Lu2SnCl2 (P-3m1, no. 164) by r2SCAN+rVV10 => E_hull 134 meV/atom, atomization energy per atom 4.68 eV per atom, DOS at the Fermi level 0.17 per eV per atom, γ_bare 2.00 mJ/(mol K²), crystallographic density Dx 6.75 g/cm3, formation enthalpy with spin-orbit coupling -1.623 eV per atom
Y2Zn3Al (Cm) by DFT-r2SCAN => E_hull 0.0 meV/atom, atomization energy per atom 3.20 eV per atom, DOS at the Fermi level 0.46 per eV per atom, γ_bare 6.54 mJ/(mol K²), crystallographic density Dx 5.54 g/cm3
SrAg2Sb2 (P4/nmm, no. 129) by r2SCAN+rVV10 => E_hull 33 meV/atom, atomization energy per atom 3.26 eV per atom, DOS at the Fermi level 0.25 per eV per atom, γ_bare 3.00 mJ/(mol K²), crystallographic density Dx 7.06 g/cm3, formation enthalpy with spin-orbit coupling -0.489 eV per atom
ScPdSi (Pnma) by DFT-r2SCAN => E_hull 0.0 meV/atom, atomization energy per atom 5.27 eV per atom, DOS at the Fermi level 0.49 per eV per atom, γ_bare 3.48 mJ/(mol K²), crystallographic density Dx 6.01 g/cm3 [lab value: Sommerfeld coefficient = 4.89 mJ/(mol K²) (from 1.9 to 6 K, from the heat capacity, on a polycrystal)]
MnFe2Ni9 (P4/mmm, no. 123) by DFT-r2SCAN => E_hull 0.0 meV/atom, atomization energy per atom 4.70 eV per atom, DOS at the Fermi level 0.46 per eV per atom, γ_bare 13.1 mJ/(mol K²), crystallographic density Dx 8.77 g/cm3
Zr2SbAs (R3m) by DFT-r2SCAN => E_hull 47 meV/atom, atomization energy per atom 5.29 eV per atom, DOS at the Fermi level 0.10 per eV per atom, γ_bare 1.00 mJ/(mol K²), crystallographic density Dx 7.03 g/cm3, formation enthalpy with spin-orbit coupling -1.092 eV per atom
Ca4YZn5 (P4/mmm, no. 123) by DFT-r2SCAN => E_hull 25 meV/atom, atomization energy per atom 2.24 eV per atom, DOS at the Fermi level 0.63 per eV per atom, γ_bare 14.8 mJ/(mol K²), crystallographic density Dx 3.98 g/cm3
Ca3Pt2Zn2As4 (P-3m1) by DFT-r2SCAN => E_hull 30 meV/atom, atomization energy per atom 3.89 eV per atom, DOS at the Fermi level 0.30 per eV per atom, γ_bare 7.8 mJ/(mol K²), crystallographic density Dx 6.68 g/cm3, formation enthalpy with spin-orbit coupling -0.962 eV per atom
Hf2TiNi4Ge4 (Immm, no. 71) by DFT-r2SCAN => E_hull 36 meV/atom, atomization energy per atom 5.34 eV per atom, DOS at the Fermi level 0.28 per eV per atom, γ_bare 7.2 mJ/(mol K²), crystallographic density Dx 9.75 g/cm3, formation enthalpy with spin-orbit coupling -0.654 eV per atom
Pd2Ag6Au3 (P-1, no. 2) by DFT-r2SCAN => E_hull 9 meV/atom, atomization energy per atom 3.34 eV per atom, DOS at the Fermi level 0.28 per eV per atom, γ_bare 7.3 mJ/(mol K²), crystallographic density Dx 13.01 g/cm3, formation enthalpy with spin-orbit coupling -0.095 eV per atom
SrWMnP2 (I-4m2, no. 119) by DFT-r2SCAN => E_hull 119 meV/atom, atomization energy per atom 4.67 eV per atom, DOS at the Fermi level 0.54 per eV per atom, γ_bare 6.35 mJ/(mol K²), crystallographic density Dx 6.72 g/cm3, formation enthalpy with spin-orbit coupling -0.708 eV per atom
TiAu4Al (Cmmm, no. 65) by DFT-r2SCAN => E_hull 0.0 meV/atom, atomization energy per atom 4.09 eV per atom, DOS at the Fermi level 0.22 per eV per atom, γ_bare 3.12 mJ/(mol K²), crystallographic density Dx 14.43 g/cm3, formation enthalpy with spin-orbit coupling -0.458 eV per atom
Mg2Fe3Sb (R-3m, no. 166) by DFT-r2SCAN => E_hull 284 meV/atom, atomization energy per atom 3.26 eV per atom, DOS at the Fermi level 0.71 per eV per atom, γ_bare 10.02 mJ/(mol K²), crystallographic density Dx 5.75 g/cm3, formation enthalpy with spin-orbit coupling 0.070 eV per atom
Sc5AlSb2 (I4/mcm, no. 140) by DFT-r2SCAN => E_hull 0.0 meV/atom, atomization energy per atom 4.40 eV per atom, DOS at the Fermi level 0.67 per eV per atom, γ_bare 12.56 mJ/(mol K²), crystallographic density Dx 4.62 g/cm3, formation enthalpy with spin-orbit coupling -0.796 eV per atom
CaPtAl9 (P63/mmc, no. 194) by DFT-r2SCAN => E_hull 49 meV/atom, atomization energy per atom 4.00 eV per atom, DOS at the Fermi level 0.29 per eV per atom, γ_bare 7.5 mJ/(mol K²), crystallographic density Dx 3.92 g/cm3, formation enthalpy with spin-orbit coupling -0.351 eV per atom
LaGeSb (Cmcm, no. 63) by r2SCAN+rVV10 => E_hull 66 meV/atom, atomization energy per atom 4.64 eV per atom, DOS at the Fermi level 0.29 per eV per atom, γ_bare 2.07 mJ/(mol K²), crystallographic density Dx 6.83 g/cm3, formation enthalpy with spin-orbit coupling -0.949 eV per atom
SrMg6Cu6 (Immm) by DFT-r2SCAN => E_hull 74 meV/atom, atomization energy per atom 2.77 eV per atom, DOS at the Fermi level 0.42 per eV per atom, γ_bare 13.0 mJ/(mol K²), crystallographic density Dx 4.56 g/cm3
In5Te6 (C2/m) by r2SCAN+rVV10 => E_hull 26 meV/atom, atomization energy per atom 2.97 eV per atom, DOS at the Fermi level 0.25 per eV per atom, γ_bare 6.5 mJ/(mol K²), crystallographic density Dx 6.65 g/cm3, formation enthalpy with spin-orbit coupling -0.400 eV per atom
CeB2C2 (P4/mbm, no. 127) by DFT-r2SCAN => E_hull 0.0 meV/atom, atomization energy per atom 6.84 eV per atom, DOS at the Fermi level 0.36 per eV per atom, γ_bare 4.30 mJ/(mol K²), crystallographic density Dx 5.56 g/cm3
Sc3Ga2Al (Cmmm, no. 65) by DFT-r2SCAN => E_hull 57 meV/atom, atomization energy per atom 4.13 eV per atom, DOS at the Fermi level 0.39 per eV per atom, γ_bare 5.58 mJ/(mol K²), crystallographic density Dx 4.43 g/cm3
Nd2MgNi2 (P4/mbm) by DFT-r2SCAN => E_hull 13 meV/atom, DOS at the Fermi level 0.69 per eV per atom, γ_bare 8.05 mJ/(mol K²), crystallographic density Dx 6.59 g/cm3
LaPt2SnSb (P4/nmm, no. 129) by DFT-r2SCAN => E_hull 33 meV/atom, atomization energy per atom 5.23 eV per atom, DOS at the Fermi level 0.37 per eV per atom, γ_bare 4.35 mJ/(mol K²), crystallographic density Dx 11.26 g/cm3, formation enthalpy with spin-orbit coupling -0.985 eV per atom
Ta3C2P (P63/mmc, no. 194) by DFT-r2SCAN => E_hull 57 meV/atom, atomization energy per atom 7.82 eV per atom, DOS at the Fermi level 0.35 per eV per atom, γ_bare 4.92 mJ/(mol K²), crystallographic density Dx 13.18 g/cm3, formation enthalpy with spin-orbit coupling -0.738 eV per atom
Sc3RuIn3Sn2 (P-62m, no. 189) by DFT-r2SCAN => E_hull 43 meV/atom, atomization energy per atom 4.07 eV per atom, DOS at the Fermi level 0.24 per eV per atom, γ_bare 5.13 mJ/(mol K²), crystallographic density Dx 6.80 g/cm3, formation enthalpy with spin-orbit coupling -0.510 eV per atom
Ba6PdIn (C2/m, no. 12) by r2SCAN+rVV10 => E_hull 108 meV/atom, atomization energy per atom 2.79 eV per atom, DOS at the Fermi level 0.83 per eV per atom, γ_bare 15.60 mJ/(mol K²), crystallographic density Dx 4.06 g/cm3
PdCrO2 delafossite by r2SCAN+U => E_hull 0.0 meV/atom, DOS at the Fermi level 0.13 per eV per atom, γ_bare 1.20 mJ/(mol K²), crystallographic density Dx 7.04 g/cm3 [lab value: Sommerfeld coefficient = 1.4 mJ/(mol K²) (in the antiferromagnetic state, from 0.35 to 4 K, by heat capacity, on a polycrystal)]
Fe2RhPd9 (P4/mmm, no. 123) by DFT-r2SCAN => E_hull 51 meV/atom, atomization energy per atom 4.38 eV per atom, DOS at the Fermi level 0.80 per eV per atom, γ_bare 22.6 mJ/(mol K²), crystallographic density Dx 11.18 g/cm3
LaZrGa3 (Cmcm, no. 63) by DFT-r2SCAN => E_hull 89 meV/atom, atomization energy per atom 4.32 eV per atom, DOS at the Fermi level 0.47 per eV per atom, γ_bare 5.50 mJ/(mol K²), crystallographic density Dx 6.66 g/cm3
Y3GeS2 (P-3m1) by DFT-r2SCAN => E_hull 64 meV/atom, atomization energy per atom 5.57 eV per atom, DOS at the Fermi level 0.29 per eV per atom, γ_bare 4.08 mJ/(mol K²), crystallographic density Dx 4.89 g/cm3
Cu7Ag (Fmmm, no. 69) by DFT-r2SCAN => E_hull 60 meV/atom, atomization energy per atom 3.71 eV per atom, DOS at the Fermi level 0.29 per eV per atom, γ_bare 5.44 mJ/(mol K²), crystallographic density Dx 9.40 g/cm3
Li3Pu2HfSe6 (C2/m, no. 12) by DFT-r2SCAN => E_hull 31 meV/atom, atomization energy per atom 4.39 eV per atom, DOS at the Fermi level 0.55 per eV per atom, γ_bare 15.6 mJ/(mol K²), crystallographic density Dx 6.90 g/cm3, formation enthalpy with spin-orbit coupling -1.636 eV per atom
Ti4FeRh5 (P4/mmm, no. 123) by DFT-r2SCAN => E_hull 69 meV/atom, atomization energy per atom 5.75 eV per atom, DOS at the Fermi level 0.86 per eV per atom, γ_bare 20.4 mJ/(mol K²), crystallographic density Dx 8.76 g/cm3